Formula	Space group	Case	Functional	Remark	Result	measured
MnPdGe	P-62m, no. 189	-	DFT-r2SCAN	-	cell volume per atom 15.4 Å3/atom	volume = 15.17 Å³/atom (diffraction)
IrPd<sub>2</sub>NiGe<sub>2</sub>	P-4m2, no. 115	-	DFT-r2SCAN	-	300 K lattice-scattering resistivity in the basal plane 18.87 uOhm cm; c-axis electron-phonon resistivity at 300 K 25.09 uOhm cm; λ<sub>e</sub>-ph 0.306; mean free path l<sub>e</sub> of conduction electrons at 300 K 8.565 nm	-
Li<sub>2</sub>C<sub>2</sub>N<sub>8</sub>·2H<sub>2</sub>O	P-1, no. 2	-	r2SCAN+rVV10	without LO-TO splitting	highest phonon wavenumber at q = 0 (without LO–TO splitting) 3219 1/cm	-
Mg2ScZn	F-43m	neutral Zn vacancy, 32-atom cell, from the pure elements	LAK	doubtful: it includes the strain energy of another functional's geometry	formation energy E<sub>f</sub> 1.93 eV	-
Ti<sub>2</sub>ZnIn	I4/mmm, no. 139	-	DFT-r2SCAN	-	Re(ε) at 633 nm 2.3; imaginary permittivity ε″ at 633 nm 19	-
HgCdTe<sub>2</sub>	R3m, no. 160	Mg in an interstitial position	DFT-r2SCAN	-	single-Mg insertion potential -0.29 V; ΔV<sub>rel</sub>(Mg_i) 40.4 Å³; change in total magnetization of the cell upon insertion of one Mg atom 0.00 μ_B	-
Hf<sub>2</sub>S	P6<sub>3</sub>/mmc, no. 194	-	DFT-r2SCAN	-	density 11.13 g cm⁻³; energy above the convex hull of competing phases -43 meV/atom; density of states at the Fermi level 0.37 per eV per atom	density = 11 g/cm³ (x-ray)
IrPdMg<sub>2</sub>	Fm-3m, no. 225	-	DFT-PBEsol	-	DOS near E<sub>F</sub> (about ±0.2 eV) 0.341 states/eV per atom; average v<sub>F</sub> 7.668 10⁵ m/s; Drude plasma energy ħω_p averaged over directions 6.376 eV; product of resistivity and electron mean free path, averaged over directions 10.40 10⁻¹⁶ Ω m²	-
TiPt7	I4/mmm	-	DFT-r2SCAN	-	unscreened plasma frequency 4.05 eV; √⟨v_F²⟩ 3.35 ×10⁵ m/s; figure of merit ρ<sub>0λ</sub> 12.0 ×10⁻¹⁶ Ω m²; ω<sub>p</sub>,min 2.76 eV; ω<sub>p</sub>,max 4.55 eV; electrical resistivity times electron mean free path (ρ·λ) for transport along the best axis 9.81 ×10⁻¹⁶ Ω m²	-
Cr(110) coating on La<sub>2</sub>SiO<sub>5</sub>(−101)	-	-	r2SCAN+rVV10 with HSE06 band edges	-	n-type Schottky barrier 2.05 eV	-
AuGaSn<sub>2</sub>	R3m, no. 160	-	DFT-r2SCAN	-	Au 5d partial density of states at the Fermi level per eV per Au atom 0.099; Ga 4s partial density of states at the Fermi level per eV per Ga atom 0.096; Ga 4p partial density of states at the Fermi level per eV per Ga atom 0.33; Sn 5s partial density of states at the Fermi level per eV per Sn atom 0.083; Sn 5p partial density of states at the Fermi level per eV per Sn atom 0.41	-
β-Ga<sub>2</sub>Se<sub>3</sub>	Cc, no. 9	Fe atom occupying a Ga lattice site, 4a position with (x, y, z) = (0.03, 0.25, 0.5)	r2SCAN with HSE06 band edges	-	FWHM at 300 K of the luminescence from hole capture by a centre of charge -1 0.24 eV	-
Rh4Zn2GaSi	P4/mmm	-	DFT-r2SCAN	-	zz component of the Si electric-field-gradient tensor in its principal axis system 0.09 ×10²¹ V/m²; asymmetry parameter of the electric field gradient at Si 0.00	-
AgGaSnSe<sub>4</sub>	I-4, no. 82	-	r2SCAN and r2SCAN+rVV10	signs depend on the cell's orientation	electro-optical coefficient r41 -6.14 pm/V; electro-optical coefficient r63 -4.74 pm/V; electro-optical coefficient r51 0.91 pm/V; electro-optical coefficient r13 0.64 pm/V	-
Ba<sub>2</sub>PmPaAs<sub>4</sub>	P2/m, no. 10	-	r2SCAN+rVV10	-	effective mass of electrons at an angle of 3° to [101] 0.27 mₑ; effective mass of electrons along the crystallographic b axis 0.28 mₑ; effective mass of electrons at an angle of 6° to [10−1] 0.95 mₑ	-
K<sub>4</sub>OsO<sub>4</sub>	C2/m, no. 12	-	DFT-r2SCAN	-	density of states effective mass for electrons 9.3 mₑ; effective density of states at the conduction band edge at 300 K 7.1e+20 per cm³; energy of the next same-spin conduction band above the lowest conduction band 0.56 eV; valence-band hole effective mass 36 mₑ; m<sub>dh</sub>* 17 mₑ; 300 K effective density of valence-band states N<sub>V</sub> 1.7e+21 per cm³	-
Rb2ThI5Cl	I4mm	-	r2SCAN+rVV10	-	Rb 4p electron count per atom (filled states) 6.0; band center ε_4p − E<sub>VBM</sub> of occupied Rb states -10.49 eV; Th 6d electron count per atom (filled states) 2.3; Th 5f electron count per atom (filled states) 0.7; band center ε_5f − E<sub>VBM</sub> of occupied Th states -1.11 eV; I 5p electron count per atom (filled states) 5.4	-
BaLaCuTeSe<sub>2</sub>	Cmcm, no. 63	-	HSE06 + spin-orbit coupling	-	intrinsic S<sub>aa</sub>(900 K) -190 uV/K; undoped thermopower at 900 K with ∇T along b -630 uV/K; S<sub>c</sub> (undoped, 900 K) -63 uV/K	-
AuScO2	P63/mmc	-	DFT-HSE06	-	theoretical smallest direct band-gap energy E<sub>g</sub>,dir 3.01 eV; theoretical band gap with SOC 2.75 eV; theoretical spin-orbit-corrected direct band-gap energy 2.75 eV	-
brownmillerite-type La<sub>2</sub>Co<sub>2</sub>O<sub>5</sub>	-	-	r2SCAN+U	-	zz component of the La electric-field-gradient tensor in its principal axis system 15.0 ×10²¹ V/m²; asymmetry parameter of the electric field gradient at La 0.37; magnitude of C<sub>Q</sub>(La) 74.5 MHz; frequency of the uppermost La NQR line 15.7 MHz	-
Na2LiCoF6	I4/m	-	r2SCAN+U	-	formation energy relative to the convex hull 13 meV/atom; density 3.57 g cm⁻³	-
ScPdAuSn	F-43m, no. 216	-	DFT-r2SCAN	-	R(450 nm) 33 %; R(550 nm) 53 %; R(633 nm) 62 %; R(650 nm) 65 %	-
Al<sub>4</sub>C<sub>2</sub>SeS	I-4, no. 82	Al-site vacancy	r2SCAN with HSE06 band edges	-	full width at half maximum of the emission band at 300 K for electron capture at charge +2 0.41 eV	-
In<sub>3</sub>GaAl<sub>3</sub>P<sub>7</sub>	R3m, no. 160	+2% (0001) biaxial strain, out-of-plane dimension fixed	DFT-PBEsol	-	hole eff. mass (directional harmonic avg.) 0.251 mₑ; strain energy 9.779 meV/atom; average of the two in-plane principal stresses (tension taken as positive) 3.396 GPa	-
PaGeO<sub>4</sub>Cl	C2/m, no. 12	-	DFT-r2SCAN	-	mean Pa Bader volume 15.5 Å³; mean Ge Bader volume 8.0 Å³; mean O Bader volume 15.1 Å³; mean Cl Bader volume 28.4 Å³	-
MgCu2SiS4	I-42m	-	DD-r2SCANH	-	theoretical min. direct gap 3.232 eV	MgCu2SiS4 (orthorhombic, Pmn21): band gap = 3.2 eV
Pr<sub>3</sub>O<sub>4</sub>I	Cmcm, no. 63	-	DFT-r2SCAN	without LO-TO splitting	highest phonon wavenumber at q = 0 (without LO–TO splitting) 546 1/cm	-
R3m BaTiO3(11-20) on P21/c LaTaO4(100)	-	-	r2SCAN+rVV10	-	separation work 1.34 J/m2; shortest film–substrate distance 2.36 angstrom; interface dipole potential step ΔV 0.272 eV	-
Zr<sub>2</sub>PtSb<sub>4</sub>	P2<sub>1</sub>/m, no. 11	-	r2SCAN+rVV10	-	cell volume per atom 22.7 Å3/atom	-
Zr<sub>4</sub>SiTe<sub>5</sub>	C2/m, no. 12	-	r2SCAN+rVV10	-	σ<sub>abs</sub>/V for a small spherical nanoparticle in water at λ = 400–700 nm 17 μm²/μm³; σ<sub>abs</sub>/V for a small spherical nanoparticle in water at λ = 700–1350 nm 5.6 μm²/μm³	-
Ni8In2Bi	P4/mmm	-	DFT-r2SCAN	-	avg. Bader charge (Ni) -0.15 e; avg. Bader charge (In) 0.54 e; avg. Bader charge (Bi) 0.15 e	-
α-CF4	C2/c	-	HSE06+BSE	-	binding energy of the lowest zero-momentum exciton 3.401 eV; first bright exciton energy E<sub>X</sub> 9.605 eV; 589 nm refractive index with excitonic contributions included 1.340	-